Within r2SCAN+rVV10 shifted to the HSE06 gap, Rb2Cu2PaSe4 in C2/m is found to have a calculated absorption onset energy minus bandgap of 0.32 eV, a photon energy at which the direct absorption coefficient reaches 10 μm⁻¹ of 3.48 eV, an α_direct at λ = 589 nm of 0.39 per μm and an ideal solar cell efficiency for a 0.5 μm thick absorber with direct absorption only of 16.1 %.
YNiRuGa2 in I-4m2 was studied in r²SCAN, where its elastic constant C11 equals 163 GPa, its elastic constant C12 equals 105 GPa, its elastic constant C13 equals 98.9 GPa, its elastic constant C33 equals 176 GPa, its elastic constant C44 equals 46.6 GPa and its elastic constant C66 equals 73.7 GPa.
Within r2SCAN+rVV10 with HSE06 band edges, the Fd-3m Si (100)/P2₁/c La₂SiO₅ (10-1) interface is found to have a valence band discontinuity ΔEv (positive if higher in Si) of 3.45 eV and a conduction band discontinuity ΔEc (positive if higher in Si) of -1.68 eV.
When CF3I (Cmce) is measured, a = 7.535, b = 5.849, c = 19.323 Å (130 K, high-resolution neutron powder diffraction, on the paper's own axes). Within r2SCAN+D3(BJ), CF₃I in Cmce, no. 64 (P = 1 GPa) is found to have a cell parameter a of 6.799 angstrom, a b lattice parameter of 5.634 angstrom, a unit-cell parameter c of 19.29 angstrom, a ρ_calc of 3.522 g/cm³, an average nearest-neighbor distance ⟨dNN⟩ of 1.496 angstrom and a minimum first-shell coordination distance d_min of C of 1.328 angstrom.
Sr₂ZrF₈ in I-42m, no. 121 was studied in r²SCAN, where its formation energy relative to the convex hull equals 62 meV per atom, its E_coh per atom equals 5.62 eV/atom and its ρ_calc equals 4.05 g/cm³.
Within r²SCAN, Sr2Cu3GaGe4 in P-4m2 is found to have an absorption cross section per particle volume (C_abs/V) for a small sphere immersed in water, 400 to 700 nm of 16 μm²/μm³ and an absorption cross section per particle volume (C_abs/V) for a small sphere immersed in water, 700 to 1350 nm of 8.0 μm²/μm³.
Au2HfO5 in Fdd2 was studied in r²SCAN, where its average volume per atom equals 13.4 Å³/atom.
C₁₆H₁₂FeN₆S₄ in P2₁/c, no. 14 was studied in r2SCAN+rVV10, where its elastic constant C11 equals 36.0 GPa, its elastic constant C12 equals 12.2 GPa, its elastic constant C13 equals 12.5 GPa, its elastic constant C22 equals 16.6 GPa, its elastic constant C23 equals 8.8 GPa and its elastic constant C33 equals 20.0 GPa.
Within r2SCAN+rVV10, the Pnma SrZrO₃ (001)/Ia-3d Y₃Al₅O₁₂ (110) interface is found to have a minimum interfacial distance of 1.71 angstrom.
Within r2SCAN with HSE06 band edges, V_O in SrCaTi₂O₆ in Pmc2₁, no. 26 (2b position, fractional coordinates 0.5, 0.32, 0.49, optimal growth conditions for forming the defect) (remark: further charges may be stable) is found to have a formation energy in the +2 charge state with the Fermi level at the valence band maximum of -6.75 eV, a formation energy in the +1 charge state with the Fermi level at the valence band maximum of -2.88 eV and a formation energy in the 0 charge state with the Fermi level at the valence band maximum of 1.00 eV.
Within r2SCAN+rVV10, ErUTe₄ in Imm2, no. 44 is found to have a ρ_calc of 8.39 g/cm³, an energy above the lowest-energy combination of other phases of 8 meV per atom and a D(EF) of 0.46 per eV per atom.
Within r2SCAN+rVV10, stannite-type Cu₂HgSnTe₄ is found to have a mean on-site force constant Φii of Cu of 67 N/m, a mean on-site force constant Φii of Hg of 62 N/m, a mean on-site force constant Φii of Sn of 140 N/m and a mean on-site force constant Φii of Te of 116 N/m.